First-principles data

According to r²SCAN, Y4GeS3 in I4/mmm has an ε″ (interband, 3 eV) of 6.1 and an ε″ (interband, 5 eV) of 5.4.

At the r²SCAN level, monoclinic CaAlSiO4F in C2/c shows a square root of the a-axis mean-square displacement of Ca at 298 K of 0.093 angstrom, a root-mean-square displacement of calcium atoms along b at 298 K of 0.062 angstrom, a root-mean-square displacement of calcium along the c axis at 298 K of 0.124 angstrom, a square root of the a-axis mean-square displacement of Al at 298 K of 0.061 angstrom, a root-mean-square displacement of aluminum atoms along b at 298 K of 0.060 angstrom and a root-mean-square displacement of aluminum along the c axis at 298 K of 0.059 angstrom.

According to PET-OMat-S (machine-learned potential), rhombohedral Ti4Pt in R-3m has a cell volume per atom of 16.2 Å³ per atom.

At the r2SCAN shifted to the HSE06 gap level, monoclinic Na2PbHgF8 in P2/m shows a 589 nm refractive index for polarization 43° off the c-axis of 1.49, a refractive index at 589 nm for light polarized along b of 1.55 and a n(589 nm) at 46° from the a axis of 1.58.

At the r²SCAN level, the (102) facet of tetragonal SrPtAl4Si2 in P4/mmm shows a work function Φ of 4.02 eV.

At the r²SCAN level, TiAu2Zn in P4/mmm shows a modulus of rigidity (G) of 46.9 GPa, an E-modulus of 127 GPa, a ν of 0.35, a crystallographic density D_x of 12.9 g/cm3, a modulus of hydrostatic compression of 142 GPa and a universal anisotropy of 1.1.

At the r²SCAN level, monoclinic Pd6AuBi2 in C2/m shows a reflectivity at 450 nm of 53 %, a reflectivity at 550 nm of 54 %, a reflectivity at 633 nm of 58 % and a reflectivity at 650 nm of 59 %.

At the r2SCANh level, pyrite-type NiS2 in Pa-3 shows a calculated E_g^dir of 2.15 eV.

According to r²SCAN, monoclinic Zn8Zr7TiN16 in Pm has a static dielectric constant ε_0 of 14.1.

As measured, Zn3P2S8 (P-4n2) has a band gap of 3.12 eV (optical). At the B3LYP level, Zn3P2S8 in P-4n2 (on the r2SCAN structure) shows a calculated E_g^dir of 3.88 eV.

At the r2SCAN+D3(BJ) level, Mg3Zn4Te7 in R3m shows a calculated min. direct gap of 1.873 eV.

According to HSE, Zn2N in Pnnm (on the lattice of Co2N) has a calculated band gap of 0.00 eV.

According to MACE-MPA-0 (machine-learned potential), the (100) facet of tetragonal Au4InSnSb2 in I4/mmm (film 8.5 angstroms in thickness) has a surface energy σ of 0.30 J m⁻².

According to r²SCAN, the (010) facet of triclinic BaBi6O4(PO4)4 in P-1 (terminated by half a layer of O, with half a layer of O, P, half a layer of O and O beneath) has a filled surface-state position with respect to the VB maximum of 1.00 eV and a mean of the two principal surface stresses (tension positive) of 0.6 N/m.

At the r²SCAN level, type-I clathrate Ba4Au3Ge20 shows a N(E_F) with SOC of 0.28 per eV per atom.

According to r²SCAN, tetragonal Sc2ZrRu5Si2 in P4/mbm has an ε″ (interband, 3 eV) of 20 and an ε″ (interband, 5 eV) of 14.